DFT results

Task: estimate the DFT-r2SCAN result for LaRh2B2 (Fddd).
Answer: hull distance 0.0 meV per atom, cohesive energy of the solid 6.20 eV per atom, DOS at the Fermi level 0.38 per eV per atom, unenhanced Sommerfeld coefficient γ 4.45 mJ/(mol K²) and crystal density 8.06 g/cm³

Task: estimate the PBEsol+DMFT result for Ti4C5 (I4/m).
Answer: electronic specific-heat coefficient γ 7.974 mJ/(mol K²)

Q: What does DFT-r2SCAN give for Y3Sc (Pmm2)?
A: The hull distance is 35 meV per atom, the cohesive energy of the solid is 4.06 eV per atom, the DOS at the Fermi level is 0.89 per eV per atom, the unenhanced Sommerfeld coefficient γ is 8.36 mJ/(mol K²) and the crystal density is 4.11 g/cm³.

Q: What does r2SCAN+rVV10 give for BaCdSbF (P4/nmm)?
A: The constant-volume heat capacity at 50 K is 45.2 J/(mol K), the constant-volume heat capacity at 100 K is 75.6 J/(mol K), the constant-volume heat capacity at 200 K is 92.0 J/(mol K), the constant-volume heat capacity at 298 K is 96.0 J/(mol K), the constant-volume heat capacity at 600 K is 98.8 J/(mol K) and the constant-volume heat capacity at 1000 K is 99.6 J/(mol K).

Task: estimate the PBEsol+DMFT result for Ca2FeRu3Si2P2 (Ima2).
Answer: electronic specific-heat coefficient γ 16.83 mJ/(mol K²)

Task: estimate the DFT-r2SCAN result for Al6(BO3)5F3 (P63/m).
Answer: constant-volume heat capacity at 50 K 14 J/(mol K), constant-volume heat capacity at 100 K 90 J/(mol K), constant-volume heat capacity at 200 K 281 J/(mol K), constant-volume heat capacity at 298 K 415 J/(mol K), constant-volume heat capacity at 600 K 600 J/(mol K) and constant-volume heat capacity at 1000 K 670 J/(mol K)

Task: estimate the DFT-r2SCAN result for BaSr3Zr4O12 (Pm).
Answer: phonon entropy at 50 K 36 J/(mol K), phonon entropy at 100 K 130 J/(mol K), phonon entropy at 200 K 322 J/(mol K), phonon entropy at 298 K 474 J/(mol K), phonon entropy at 600 K 786 J/(mol K) and phonon entropy at 1000 K 1032 J/(mol K)

Task: estimate the PBEsol+DMFT result for ZrTiSi4 (Amm2) (1 + 1 superlattice).
Answer: electronic specific-heat coefficient γ 3.180 mJ/(mol K²)

Q: What does r2SCAN+rVV10 give for Ba2MnAs2 (Ibam)?
A: The phonon entropy at 50 K is 34.0 J/(mol K), the phonon entropy at 100 K is 89.0 J/(mol K), the phonon entropy at 200 K is 164.0 J/(mol K), the phonon entropy at 298 K is 211.5 J/(mol K), the phonon entropy at 600 K is 297.0 J/(mol K) and the phonon entropy at 1000 K is 360.5 J/(mol K).

Task: estimate the r2SCAN+rVV10 result for BaYbAsCl (R3m).
Answer: hull distance 110 meV per atom, cohesive energy of the solid 4.13 eV per atom, DOS at the Fermi level 0.70 per eV per atom, unenhanced Sommerfeld coefficient γ 6.60 mJ/(mol K²), crystal density 5.90 g/cm³ and formation energy per atom including spin-orbit coupling -1.916 eV per atom

Task: estimate the PBEsol+DMFT result for Ta5Mn4Fe (P4/mmm) (at 16 GPa).
Answer: electronic specific-heat coefficient γ 13.13 mJ/(mol K²)

Task: estimate the DFT-r2SCAN result for Ga2O3 (R3m).
Answer: coefficient of linear expansion at room temperature averaged over the three principal axes 7.065 ppm/°C, CTE perpendicular to c at room temperature 3.327 ppm/°C, c-axis coefficient of thermal expansion (CTE) at room temperature 14.54 ppm/°C, thermodynamic Grüneisen parameter γth at room temperature 1.501, Cp at room temperature 93.70 J/(mol K) and entropy at 298.15 K 87.50 J/(mol K)
As measured, Ga2O3 (C2/m) has a linear thermal expansion coefficient of 7 10⁻⁶/K, a linear thermal expansion coefficient of 3.15 10⁻⁶/K (along c, 300 to 700 K) and a standard entropy of 85 J/(mol K) (298.15 K, evaluated compilation). As measured, Ga2O3 (rhombic) has a heat capacity of 92.1 J/(mol K) (298 K).

Task: estimate the PBEsol+DMFT result for Ni2PbGa2 (P6_3/mmc).
Answer: electronic specific-heat coefficient γ 5.555 mJ/(mol K²)

Task: estimate the PBEsol+DMFT result for Ir2Co (C2/m).
Answer: electronic specific-heat coefficient γ 18.822 mJ/(mol K²)

Q: What does r2SCAN+rVV10 give for Sn4S5 (I4/m)?
A: The hull distance is 105 meV per atom, the cohesive energy of the solid is 3.67 eV per atom, the DOS at the Fermi level is 0.37 per eV per atom, the unenhanced Sommerfeld coefficient γ is 7.83 mJ/(mol K²), the crystal density is 4.87 g/cm³ and the formation energy per atom including spin-orbit coupling is -0.407 eV per atom.

Q: What does a learned potential, harmonic, at constant volume, without any electrons' part, on a structure that the potential relaxed and DFT didn't give for BaCo2N2 (I4/mcm)?
A: The MLIP harmonic CV(298 K) is 99.0 J/(mol K).

Q: What does PBEsol+DMFT give for D022 VAl3 (+1% equibiaxial strain in (110))?
A: The electronic specific-heat coefficient γ is 3.168 mJ/(mol K²).

Task: estimate the DFT-r2SCAN result for Sr2AuAs (Fm-3m).
Answer: lowest optical phonon frequency at Γ (imaginary shown as negative) 64.61 cm⁻¹, coefficient of linear expansion at room temperature averaged over the three principal axes 17.97 ppm/°C, thermodynamic Grüneisen parameter γth at room temperature 1.715, Cp at room temperature 100.64 J/(mol K) and entropy at 298.15 K 191.28 J/(mol K)

Q: What does DFT-r2SCAN give for Nb4GeC2As (P-6m2)?
A: The hull distance is 3 meV per atom, the cohesive energy of the solid is 6.64 eV per atom, the DOS at the Fermi level is 0.34 per eV per atom, the unenhanced Sommerfeld coefficient γ is 6.40 mJ/(mol K²) and the crystal density is 7.85 g/cm³.

Q: What does DFT-r2SCAN give for GeSi7O16 (P3121)?
A: The 300 K volume is 12.88 Å³ per atom, the density at room temperature is 2.82 g/cm³, the bulk modulus without zero-point or thermal effects is 40 GPa, the volumetric elastic modulus at 0 K is 40 GPa, the volumetric elastic modulus at room temperature is 39 GPa and the heat capacity at constant pressure (T = 300 K) is 362 J/(mol K).

Q: What does r2SCAN+rVV10 give for Y2CuTe (Cmcm)?
A: The hull distance is 45 meV per atom, the cohesive energy of the solid is 4.71 eV per atom, the DOS at the Fermi level is 0.45 per eV per atom, the unenhanced Sommerfeld coefficient γ is 4.28 mJ/(mol K²), the crystal density is 6.08 g/cm³ and the formation energy per atom including spin-orbit coupling is -0.874 eV per atom.

Q: What does r2SCAN+rVV10 give for CsMnS3 (P-1)?
A: The phonon entropy at 50 K is 32.5 J/(mol K), the phonon entropy at 100 K is 73.5 J/(mol K), the phonon entropy at 200 K is 136.5 J/(mol K), the phonon entropy at 298 K is 180.5 J/(mol K), the phonon entropy at 600 K is 263.5 J/(mol K) and the phonon entropy at 1000 K is 326.5 J/(mol K).

Q: What does PBEsol+DMFT give for FeNi2Te4 (C2/m) (+3% biaxial strain in the (001) plane)?
A: The electronic specific-heat coefficient γ is 25.130 mJ/(mol K²).

Task: estimate the DFT-r2SCAN result for Zr2TiCo4As4 (Pm).
Answer: hull distance 99 meV per atom, cohesive energy of the solid 4.88 eV per atom, DOS at the Fermi level 0.48 per eV per atom, unenhanced Sommerfeld coefficient γ 12.4 mJ/(mol K²) and crystal density 7.51 g/cm³